AgMoO6Ta (P-31c) / r2SCAN / single-crystal elastic constant C11: 222 GPa / single-crystal elastic constant C12: 147 GPa / single-crystal elastic constant C13: 36.9 GPa / single-crystal elastic constant C33: 69.0 GPa / single-crystal elastic constant C44: 15.1 GPa / single-crystal elastic constant C15: 1.1 GPa
LaSn4 (Imma) / r2SCAN / single-crystal elastic constant C11: 85.9 GPa / single-crystal elastic constant C12: 39.1 GPa / single-crystal elastic constant C13: 55.8 GPa / single-crystal elastic constant C22: 94.2 GPa / single-crystal elastic constant C23: 32.9 GPa / single-crystal elastic constant C33: 66.6 GPa
MnSiO3 (I41/a) / r²SCAN+U / single-crystal elastic constant C16: 16.9 GPa
rhombohedral Sb (R-3m) / r²SCAN+rVV10 / single-crystal elastic constant C11: 104 GPa / single-crystal elastic constant C12: 25.8 GPa / single-crystal elastic constant C13: 23.2 GPa / single-crystal elastic constant C33: 42.5 GPa / single-crystal elastic constant C44: 38.4 GPa / single-crystal elastic constant C14: -23.2 GPa [lab value: C11 101.3 GPa (single crystal, 295 K), C12 34.5 GPa (single crystal, 295 K), C13 26.15 GPa (trigonal, single crystal), C33 42.7 GPa (trigonal, single crystal, 298 K, adiabatic), C44 39.5 GPa (295 K, quoted from Pace et al.)]
Al4PdSr (Pmma) / r2SCAN / single-crystal elastic constant C44: 48.8 GPa / single-crystal elastic constant C55: 29.9 GPa / single-crystal elastic constant C66: 67.8 GPa
Nd2Se5U (Pnma) / r²SCAN+rVV10 / single-crystal elastic constant C11: 95.6 GPa / single-crystal elastic constant C12: 52.4 GPa / single-crystal elastic constant C13: 42.1 GPa / single-crystal elastic constant C22: 132 GPa / single-crystal elastic constant C23: 47.1 GPa / single-crystal elastic constant C33: 117 GPa
HfPd12In3 (P4/mmm) / r2SCAN / single-crystal elastic constant C11: 204 GPa / single-crystal elastic constant C12: 152 GPa / single-crystal elastic constant C13: 146 GPa / single-crystal elastic constant C33: 199 GPa / single-crystal elastic constant C44: 80.0 GPa / single-crystal elastic constant C66: 81.3 GPa
SrBi5O9 (P1) / r²SCAN+rVV10 / single-crystal elastic constant C45: 3.2 GPa / single-crystal elastic constant C46: 0.5 GPa / single-crystal elastic constant C56: -3.6 GPa
AlAuHf (P-6m2) / r2SCAN / single-crystal elastic constant C11: 266 GPa / single-crystal elastic constant C12: 110 GPa / single-crystal elastic constant C13: 97.9 GPa / single-crystal elastic constant C33: 192 GPa / single-crystal elastic constant C44: 79.1 GPa
Co6FeSi3 (P2_1/m) / r2SCAN / single-crystal elastic constant C44: 92.0 GPa / single-crystal elastic constant C55: 90.0 GPa / single-crystal elastic constant C66: 117 GPa / single-crystal elastic constant C15: -32.2 GPa / single-crystal elastic constant C25: 39.0 GPa / single-crystal elastic constant C35: 3.2 GPa
B6CoMg2 (Pbam) / r2SCAN / single-crystal elastic constant C44: 112 GPa / single-crystal elastic constant C55: 123 GPa / single-crystal elastic constant C66: 213 GPa
Y6CSe2S3 (C2/m) / r2SCAN / single-crystal elastic constant C11: 153 GPa / single-crystal elastic constant C12: 33.3 GPa / single-crystal elastic constant C13: 42.7 GPa / single-crystal elastic constant C22: 177 GPa / single-crystal elastic constant C23: 73.4 GPa / single-crystal elastic constant C33: 154 GPa
CoO5SbSr (C2/c) / r²SCAN+U (remark: elastically unstable) / single-crystal elastic constant C11: 160 GPa / single-crystal elastic constant C12: 77.3 GPa / single-crystal elastic constant C13: 65.6 GPa / single-crystal elastic constant C22: 254 GPa / single-crystal elastic constant C23: 94.2 GPa / single-crystal elastic constant C33: 221 GPa
kukharenkoite Ba2C3CeFO9 / r²SCAN+U / single-crystal elastic constant C46: -7.9 GPa
Si4Ti3Zr (Pm) / r2SCAN / single-crystal elastic constant C11: 314 GPa / single-crystal elastic constant C12: 79.4 GPa / single-crystal elastic constant C13: 83.1 GPa / single-crystal elastic constant C22: 276 GPa / single-crystal elastic constant C23: 112 GPa / single-crystal elastic constant C33: 233 GPa
CGa2Ru2Y2 (C2/m) / r2SCAN / single-crystal elastic constant C11: 204 GPa / single-crystal elastic constant C12: 72.2 GPa / single-crystal elastic constant C13: 63.2 GPa / single-crystal elastic constant C22: 172 GPa / single-crystal elastic constant C23: 102 GPa / single-crystal elastic constant C33: 176 GPa
Pd4W (R-3m) / r2SCAN / single-crystal elastic constant C11: 276 GPa / single-crystal elastic constant C12: 244 GPa / single-crystal elastic constant C13: 122 GPa / single-crystal elastic constant C33: 357 GPa / single-crystal elastic constant C44: 58.2 GPa / single-crystal elastic constant C14: -27.6 GPa
Au3SiSr (P4/nmm) / r2SCAN / single-crystal elastic constant C11: 102 GPa / single-crystal elastic constant C12: 72.0 GPa / single-crystal elastic constant C13: 83.1 GPa / single-crystal elastic constant C33: 132 GPa / single-crystal elastic constant C44: 33.8 GPa / single-crystal elastic constant C66: 47.5 GPa
B2Pd2Rh3 (C2/m) / r2SCAN / single-crystal elastic constant C11: 328 GPa / single-crystal elastic constant C12: 183 GPa / single-crystal elastic constant C13: 166 GPa / single-crystal elastic constant C22: 355 GPa / single-crystal elastic constant C23: 168 GPa / single-crystal elastic constant C33: 262 GPa
(C6H8N2)(C6Br2F4) (P-1) / r²SCAN+rVV10 / single-crystal elastic constant C45: 5.9 GPa / single-crystal elastic constant C46: 3.6 GPa / single-crystal elastic constant C56: 0.7 GPa
wurtzite-stannite copper zinc germanium sulfide (Pmn2_1) / r2SCAN / single-crystal elastic constant C11: 133 GPa / single-crystal elastic constant C12: 61.3 GPa / single-crystal elastic constant C13: 45.9 GPa / single-crystal elastic constant C22: 132 GPa / single-crystal elastic constant C23: 46.9 GPa / single-crystal elastic constant C33: 168 GPa
Fe5Pd7 (C2/m) / r2SCAN / single-crystal elastic constant C11: 291 GPa / single-crystal elastic constant C12: 160 GPa / single-crystal elastic constant C13: 109 GPa / single-crystal elastic constant C22: 238 GPa / single-crystal elastic constant C23: 119 GPa / single-crystal elastic constant C33: 283 GPa
CaRuIrP2 (P3221) / r2SCAN / single-crystal elastic constant C11: 218 GPa / single-crystal elastic constant C12: 115 GPa / single-crystal elastic constant C13: 110 GPa / single-crystal elastic constant C33: 239 GPa / single-crystal elastic constant C44: 69.1 GPa / single-crystal elastic constant C14: 1.3 GPa
AuS3ScSr (P2_1/m) / r2SCAN / single-crystal elastic constant C44: 20.9 GPa / single-crystal elastic constant C55: 16.2 GPa / single-crystal elastic constant C66: 52.6 GPa / single-crystal elastic constant C15: -10.1 GPa / single-crystal elastic constant C25: 2.3 GPa / single-crystal elastic constant C35: -6.3 GPa
AlPt2Rh (Fmmm) / r2SCAN / single-crystal elastic constant C11: 311 GPa / single-crystal elastic constant C12: 217 GPa / single-crystal elastic constant C13: 176 GPa / single-crystal elastic constant C22: 258 GPa / single-crystal elastic constant C23: 223 GPa / single-crystal elastic constant C33: 336 GPa
B2Ce4N5 (C2/m) / r2SCAN / single-crystal elastic constant C11: 293 GPa / single-crystal elastic constant C12: 77.5 GPa / single-crystal elastic constant C13: 71.1 GPa / single-crystal elastic constant C22: 220 GPa / single-crystal elastic constant C23: 78.7 GPa / single-crystal elastic constant C33: 292 GPa
AuPd2Rh (R-3m) / r2SCAN / single-crystal elastic constant C11: 282 GPa / single-crystal elastic constant C12: 138 GPa / single-crystal elastic constant C13: 129 GPa / single-crystal elastic constant C33: 293 GPa / single-crystal elastic constant C44: 54.1 GPa / single-crystal elastic constant C14: 20.8 GPa
Co2MgTi (P4/mmm) / r2SCAN / single-crystal elastic constant C11: 217 GPa / single-crystal elastic constant C12: 70.8 GPa / single-crystal elastic constant C13: 49.4 GPa / single-crystal elastic constant C33: 187 GPa / single-crystal elastic constant C44: 68.2 GPa / single-crystal elastic constant C66: 98.5 GPa
NbZn4Zr5 (P4/mmm) / r2SCAN / single-crystal elastic constant C11: 138 GPa / single-crystal elastic constant C12: 113 GPa / single-crystal elastic constant C13: 94.8 GPa / single-crystal elastic constant C33: 136 GPa / single-crystal elastic constant C44: 66.5 GPa / single-crystal elastic constant C66: 67.4 GPa
cubic hafnium(IV) nitride / r2SCAN / single-crystal elastic constant C11: 403 GPa / single-crystal elastic constant C12: 124 GPa / single-crystal elastic constant C44: 105 GPa
CdO6Pt3 (Cmmm) / r2SCAN / single-crystal elastic constant C11: 382 GPa / single-crystal elastic constant C12: 184 GPa / single-crystal elastic constant C13: 129 GPa / single-crystal elastic constant C22: 353 GPa / single-crystal elastic constant C23: 157 GPa / single-crystal elastic constant C33: 318 GPa
C4H10Cl3N2O2U (P-1) / r²SCAN+rVV10 / single-crystal elastic constant C11: 28.8 GPa / single-crystal elastic constant C12: 13.6 GPa / single-crystal elastic constant C13: 5.0 GPa / single-crystal elastic constant C22: 45.6 GPa / single-crystal elastic constant C23: 13.7 GPa / single-crystal elastic constant C33: 19.3 GPa